First-principles data

Ca<sub>3</sub>Ir<sub>4</sub>Ge<sub>4</sub> (space group No. 217) was studied in PBEsol+SOC, where its superconducting gap equals 0.48 meV, its gap spread equals 20 %, its London penetration depth equals 130 nm, its coherence length equals 51 nm, its Sommerfeld coefficient with phonon enhancement equals 32 mJ/(K² mol of formula units) and its states of both spins at Fermi level equals 0.73 per eV per atom. When it is measured, the Sommerfeld coefficient is 25 mJ/(mol K²) (roughly, at low temperatures, from the heat capacity, on a polycrystal).
211 MAX phase vanadium aluminum carbide was studied in r²SCAN, where its superconducting gap equals 0.031 meV, its London penetration depth equals 56 nm, its coherence length equals 1700 nm, its Sommerfeld coefficient with phonon enhancement equals 8.6 mJ/(K² mol of formula units), its states of both spins at Fermi level equals 0.67 per eV per atom and its plasma energy equals 4.1 eV. Experimentally, it has a Sommerfeld coefficient of 9.08 mJ/(mol K²) (MAX phase, low-temperature heat capacity).
ScRuSi (space group P-62m) was studied in r²SCAN, where its superconducting gap equals 0.021 meV, its London penetration depth equals 94 nm, its coherence length equals 3200 nm, its Sommerfeld coefficient with phonon enhancement equals 1.8 mJ/(K² mol of formula units), its states of both spins at Fermi level equals 0.19 per eV per atom and its plasma energy equals 2.4 eV. Experimentally, ScRuSi (Pnma) has a Sommerfeld coefficient of 12.09 mJ/(mol K²) (from 1.8 to 6 K, from the heat capacity, on a polycrystal).
Within r²SCAN, ScPdSi (space group No. 62) is found to have a superconducting gap of 0.40 meV, a gap spread of 55 %, a London penetration depth of 80 nm, a coherence length of 120 nm, a Sommerfeld coefficient with phonon enhancement of 5.6 mJ/(K² mol of formula units) and a states of both spins at Fermi level of 0.49 per eV per atom. Experimentally, it has a Sommerfeld coefficient of 4.89 mJ/(mol K²) (from 1.9 to 6 K, from the heat capacity, on a polycrystal).
SrPd<sub>2</sub>P<sub>2</sub> (space group No. 139) was studied in r²SCAN, where its superconducting gap equals 0.18 meV, its gap spread equals 96 %, its London penetration depth equals 49 nm, its coherence length equals 530 nm, its Sommerfeld coefficient with phonon enhancement equals 6.4 mJ/(K² mol of formula units) and its states of both spins at Fermi level equals 0.36 per eV per atom. Experimentally, SrPd2P2 (I4/mmm) has a Sommerfeld coefficient of 6.15 mJ/(mol K²) (by low-temperature heat capacity, on a single crystal).
white tin (tin) was studied in r²SCAN, where its superconducting gap equals 0.53 meV, its gap spread equals 54 %, its London penetration depth equals 29 nm, its coherence length equals 310 nm, its Sommerfeld coefficient with phonon enhancement equals 1.8 mJ/(K² mol of formula units) and its states of both spins at Fermi level equals 0.44 per eV per atom. Experiment gives Sn (I41/amd) a Sommerfeld coefficient of 1.78 mJ/(mol K²) (from the heat capacity).
hcp hafnium (space group No. 194) was studied in PBEsol+SOC, where its superconducting gap equals 0.043 meV, its London penetration depth equals 58 nm, its coherence length equals 1500 nm, its Sommerfeld coefficient with phonon enhancement equals 2.5 mJ/(K² mol of formula units), its states of both spins at Fermi level equals 0.74 per eV per atom and its plasma energy equals 4.1 eV. Experimentally, it has a Sommerfeld coefficient of 2.21 mJ/(mol K²) (α, A3).
Within r²SCAN, CaGe<sub>3</sub> (space group No. 139) is found to have a superconducting gap of 1.2 meV, a gap spread of 22 %, a London penetration depth of 58 nm, a coherence length of 66 nm, a Sommerfeld coefficient with phonon enhancement of 6.5 mJ/(K² mol of formula units) and a states of both spins at Fermi level of 0.35 per eV per atom. As measured, CaGe3 (I4/mmm) has a Sommerfeld coefficient of 6.32 mJ/(mol K²) (from the heat capacity).
hexagonal close-packed osmium was studied in PBEsol+SOC, where its superconducting gap equals 0.064 meV, its London penetration depth equals 29 nm, its coherence length equals 1800 nm, its Sommerfeld coefficient with phonon enhancement equals 2.0 mJ/(K² mol of formula units), its states of both spins at Fermi level equals 0.60 per eV per atom and its plasma energy equals 8.1 eV. Experimentally, it has a Sommerfeld coefficient of 2.35 mJ/(mol K²) (hcp).
Ta2Se (space group P4/nmm) was studied in r²SCAN, where its superconducting gap equals 1.5 meV, its gap spread equals 54 %, its London penetration depth equals 100 nm, its coherence length equals 18 nm, its Sommerfeld coefficient with phonon enhancement equals 12 mJ/(K² mol of formula units) and its states of both spins at Fermi level equals 0.78 per eV per atom. Experiment gives it a Sommerfeld coefficient of 12.39 mJ/(mol K²) (from the low-temperature heat capacity, on a polycrystal).
SrAuSi<sub>3</sub> (space group No. 107) was studied in r²SCAN, where its superconducting gap equals 0.20 meV, its gap spread equals 52 %, its London penetration depth equals 47 nm, its coherence length equals 630 nm, its Sommerfeld coefficient with phonon enhancement equals 4.3 mJ/(K² mol of formula units) and its states of both spins at Fermi level equals 0.24 per eV per atom. As measured, SrAuSi3 (I4mm) has a Sommerfeld coefficient of 6 mJ/(mol K²) (BaNiSn3 type, polycrystal, specific heat).
ScPdGe (space group P-62m) was studied in r²SCAN, where its superconducting gap equals 0.40 meV, its gap spread equals 31 %, its London penetration depth equals 67 nm, its coherence length equals 120 nm, its Sommerfeld coefficient with phonon enhancement equals 7.4 mJ/(K² mol of formula units) and its states of both spins at Fermi level equals 0.65 per eV per atom. When it is measured, the Sommerfeld coefficient is 6.39 mJ/(mol K²) (from 1 to 5 K, from the heat capacity, on a polycrystal).
rock-salt SnAs (space group Fm-3m) was studied in PBEsol+SOC, where its superconducting gap equals 0.12 meV, its London penetration depth equals 27 nm, its coherence length equals 1800 nm, its Sommerfeld coefficient with phonon enhancement equals 2.2 mJ/(K² mol of formula units), its states of both spins at Fermi level equals 0.32 per eV per atom and its plasma energy equals 8.9 eV. Experiment gives it a Sommerfeld coefficient of 2.18 mJ/(mol K²).
L21-Ni<sub>2</sub>TiAl was studied in r²SCAN, where its superconducting gap equals 0.43 meV, its gap spread equals 57 %, its London penetration depth equals 58 nm, its coherence length equals 100 nm, its Sommerfeld coefficient with phonon enhancement equals 12 mJ/(K² mol of formula units) and its states of both spins at Fermi level equals 0.81 per eV per atom. In the lab, Ni2TiAl (Fm-3m) shows a Sommerfeld coefficient of 13.368 mJ/(mol K²) (Heusler).
BaPtSb (space group No. 187) was studied in PBEsol+SOC, where its superconducting gap equals 0.57 meV, its gap spread equals 40 %, its London penetration depth equals 65 nm, its coherence length equals 99 nm, its Sommerfeld coefficient with phonon enhancement equals 10 mJ/(K² mol of formula units) and its states of both spins at Fermi level equals 0.76 per eV per atom. Measurements on BaPtSb (P-6m2) find a Sommerfeld coefficient of 6.87 mJ/(mol K²) (by heat capacity, on single crystals).
niobium indium carbide MAX phase was studied in r²SCAN, where its superconducting gap equals 0.050 meV, its London penetration depth equals 55 nm, its coherence length equals 1500 nm, its Sommerfeld coefficient with phonon enhancement equals 5.7 mJ/(K² mol of formula units), its states of both spins at Fermi level equals 0.43 per eV per atom and its plasma energy equals 4.2 eV. Experimentally, it has a Sommerfeld coefficient of 12.6 mJ/(mol K²) (polycrystal, low-temperature heat capacity).
Within r²SCAN, β-MoB (space group Cmcm) is found to have a superconducting gap of 0.65 meV, a gap spread of 56 %, a London penetration depth of 36 nm, a coherence length of 130 nm, a Sommerfeld coefficient with phonon enhancement of 3.2 mJ/(K² mol of formula units) and a states of both spins at Fermi level of 0.43 per eV per atom. Experiment gives MoB (phase not stated) a Sommerfeld coefficient of 2.32 mJ/(mol K²).
LaPd<sub>2</sub>Si<sub>2</sub> (space group No. 139) was studied in r²SCAN, where its superconducting gap equals 0.048 meV, its London penetration depth equals 45 nm, its coherence length equals 2000 nm, its Sommerfeld coefficient with phonon enhancement equals 7.3 mJ/(K² mol of formula units), its states of both spins at Fermi level equals 0.44 per eV per atom and its plasma energy equals 5.2 eV. When it is measured, the Sommerfeld coefficient is 6 mJ/(mol K²) (at a low temperature, from the heat capacity).
dimolybdenum carbide (space group No. 60) was studied in r²SCAN, where its superconducting gap equals 0.98 meV, its gap spread equals 29 %, its London penetration depth equals 55 nm, its coherence length equals 56 nm, its Sommerfeld coefficient with phonon enhancement equals 6.4 mJ/(K² mol of formula units) and its states of both spins at Fermi level equals 0.54 per eV per atom. Measurements on Mo2C (Pbcn) find a Sommerfeld coefficient of 3.41 mJ/(mol K²) for MoC0.5 (α-Mo2C, orthorhombic, carbon ordered, low-temperature heat capacity).
LaCuGa<sub>3</sub> (space group No. 107) was studied in r²SCAN, where its superconducting gap equals 0.039 meV, its London penetration depth equals 49 nm, its coherence length equals 2800 nm, its Sommerfeld coefficient with phonon enhancement equals 5.2 mJ/(K² mol of formula units), its states of both spins at Fermi level equals 0.31 per eV per atom and its plasma energy equals 4.7 eV. In the lab, it shows a Sommerfeld coefficient of 4.2 mJ/(mol K²) (from 2 to 7 K, from the heat capacity, on a polycrystal).
Within r²SCAN, LaNiSi (space group No. 109) is found to have a superconducting gap of 0.84 meV, a gap spread of 30 %, a London penetration depth of 97 nm, a coherence length of 36 nm, a Sommerfeld coefficient with phonon enhancement of 11 mJ/(K² mol of formula units) and a states of both spins at Fermi level of 0.87 per eV per atom. When it is measured, the Sommerfeld coefficient is 8.88 mJ/(mol K²) (from the normal-state heat capacity, on a polycrystal).
Within r²SCAN, PtSbS (space group No. 198) is found to have a superconducting gap of 0.41 meV, a gap spread of 46 %, a London penetration depth of 95 nm, a coherence length of 100 nm, a Sommerfeld coefficient with phonon enhancement of 6.2 mJ/(K² mol of formula units) and a states of both spins at Fermi level of 0.54 per eV per atom. In the lab, it shows a Sommerfeld coefficient of 4.23 mJ/(mol K²) (from 2 to 4.5 K, from the heat capacity, on a polycrystal).
cubic Laves phase LaMg<sub>2</sub> was studied in r²SCAN, where its superconducting gap equals 0.15 meV, its gap spread equals 30 %, its London penetration depth equals 72 nm, its coherence length equals 380 nm, its Sommerfeld coefficient with phonon enhancement equals 8.0 mJ/(K² mol of formula units) and its states of both spins at Fermi level equals 0.73 per eV per atom. As measured, it has a Sommerfeld coefficient of 12.69 mJ/(mol K²).
PtTe (space group No. 166) was studied in r²SCAN, where its superconducting gap equals 0.034 meV, its London penetration depth equals 40 nm, its coherence length equals 3600 nm, its Sommerfeld coefficient with phonon enhancement equals 3.0 mJ/(K² mol of formula units), its states of both spins at Fermi level equals 0.45 per eV per atom and its plasma energy equals 5.9 eV. Experimentally, it has a Sommerfeld coefficient of 3 mJ/(mol K²) (from 0.63 to 2.3 K, from the heat capacity, on a single crystal).
Within PBEsol+SOC, LaPtGe (space group No. 109) is found to have a superconducting gap of 0.69 meV, a gap spread of 47 %, a London penetration depth of 93 nm, a coherence length of 57 nm, a Sommerfeld coefficient with phonon enhancement of 7.8 mJ/(K² mol of formula units) and a states of both spins at Fermi level of 0.59 per eV per atom. As measured, LaPtGe (I41md) has a Sommerfeld coefficient of 7.11 mJ/(mol K²) (from 3.2 to 7.7 K, by heat capacity, on a polycrystal).
Within r²SCAN, CaRh<sub>2</sub>P<sub>2</sub> (space group No. 139) is found to have a superconducting gap of 0.49 meV, a gap spread of 61 %, a London penetration depth of 84 nm, a coherence length of 79 nm, a Sommerfeld coefficient with phonon enhancement of 11 mJ/(K² mol of formula units) and a states of both spins at Fermi level of 0.61 per eV per atom. Experimentally, CaRh2P2 (I4/mmm) has a Sommerfeld coefficient of 10.7 mJ/(mol K²) (by heat capacity, on single crystals).
Within r²SCAN, Nb<sub>3</sub>Te<sub>4</sub> (space group No. 176) is found to have a superconducting gap of 0.62 meV, a gap spread of 93 %, a London penetration depth of 160 nm, a coherence length of 43 nm, a Sommerfeld coefficient with phonon enhancement of 16 mJ/(K² mol of formula units) and a states of both spins at Fermi level of 0.57 per eV per atom. Experiment gives Nb3Te4 (P63/m) a Sommerfeld coefficient of 18.69 mJ/(mol K²).
Within r²SCAN, cesium graphite (space group No. 191) is found to have a superconducting gap of 0.034 meV, a London penetration depth of 60 nm, a coherence length of 2800 nm, a Sommerfeld coefficient with phonon enhancement of 6.4 mJ/(K² mol of formula units), a states of both spins at Fermi level of 0.22 per eV per atom and a plasma energy of 3.9 eV. In the lab, CsC8 (phase not stated) shows a Sommerfeld coefficient of 5.67 mJ/(mol K²) (low-temperature specific heat). In the lab, CsC8 (phase not stated) shows a plasma energy of 2 eV (single crystal, along c, approximate, effective Drude value, E parallel to c, polarized optical reflectance).
LaPt (space group No. 63) was studied in PBEsol+SOC, where its superconducting gap equals 0.027 meV, its London penetration depth equals 47 nm, its coherence length equals 3200 nm, its Sommerfeld coefficient with phonon enhancement equals 4.5 mJ/(K² mol of formula units), its states of both spins at Fermi level equals 0.68 per eV per atom and its plasma energy equals 5.0 eV. In experiments on it, the Sommerfeld coefficient is 6 mJ/(mol K²).
rock salt scandium monosulfide (space group No. 225) was studied in r²SCAN, where its superconducting gap equals 1.4 meV, its gap spread equals 54 %, its London penetration depth equals 40 nm, its coherence length equals 62 nm, its Sommerfeld coefficient with phonon enhancement equals 4.6 mJ/(K² mol of formula units) and its states of both spins at Fermi level equals 0.51 per eV per atom. Measurements on ScS (Fm-3m) find a Sommerfeld coefficient of 5.16 mJ/(mol K²) (below 9 K, from the specific heat, on a polycrystal).